DFT results

Within r²SCAN with spin–orbit coupling, L10 PtNi is found to have a magnetic anisotropy field of 15 T, a magnetic hardness parameter of 3.64, a bound on the energy product of 67 kJ/m³ and a spin magnetisation of 0.58 T. In experiments on Ni0.5Pt0.5 (alloy, Fm-3m), the saturation moment per atom is 0.22 μB (average moment per atom).